Calculated properties

| crystal | space group | method | remark | B/G | longitudinal speed of sound [km/s] | transverse elastic wave velocity v_t [km/s] | average sound velocity [km/s] | Debye temperature T_D [K] | κ_ph,min [W/m-K] | lab value |
|---|---|---|---|---|---|---|---|---|---|---|
| Ca2Zr7O16 | R-3 | r2SCAN meta-GGA | - | 2.00 | 7.68 | 4.21 | 4.69 | 603 | 1.7 | - |
| Sr2Cu2Sn | Immm, no. 71 | r2SCAN meta-GGA | metallic, and in good metals electrons carry most of the heat | 1.88 | 3.81 | 2.13 | 2.37 | 242 | 0.53 | - |
| Mg3Au3Ga2 | C2/m, no. 12 | r2SCAN meta-GGA | metallic, and in good metals electrons carry most of the heat | 4.01 | 3.39 | 1.47 | 1.66 | 189 | 0.52 | - |
| Y4CuAu3 | Pmm2, no. 25 | r2SCAN meta-GGA | metallic, and in good metals electrons carry most of the heat | 5.97 | 3.39 | 1.25 | 1.42 | 148 | 0.40 | - |
| Pt8GeSi2 | C2/m | r2SCAN meta-GGA | metallic, and in good metals electrons carry most of the heat | 3.74 | 4.23 | 1.88 | 2.12 | 250 | 0.69 | - |
| SrV2O(PO4)2 | Pnma, no. 62 | r2SCAN+U | - | 2.22 | 6.56 | 3.48 | 3.89 | 498 | 1.4 | - |
| 2Ha-tantalum diselenide | - | r2SCAN+rVV10 | - | 1.56 | 3.19 | 1.88 | 2.08 | 220 | 0.49 | Debye temperature 202 K (2H, calorimetric, specific heat) |
| LaY3Pt2 | Pmc21, no. 26 | r2SCAN meta-GGA | metallic, and in good metals electrons carry most of the heat | 3.37 | 3.35 | 1.54 | 1.74 | 175 | 0.41 | - |
| TiCuSiAs | P4/nmm, no. 129 | r2SCAN meta-GGA | metallic, and in good metals electrons carry most of the heat | 1.70 | 6.19 | 3.55 | 3.95 | 481 | 1.2 | - |
| Sc5SbS4 | Immm | r2SCAN meta-GGA | metallic, and in good metals electrons carry most of the heat | 1.75 | 6.38 | 3.63 | 4.04 | 449 | 1.1 | - |
| Ba4As2Se | Fd-3m | r2SCAN+rVV10 | - | 6.39 | 2.86 | 1.03 | 1.17 | 98 | 0.22 | - |
| Ni2PdO4 | Cmmm | r2SCAN+U | - | 1.96 | 6.14 | 3.38 | 3.77 | 510 | 1.5 | - |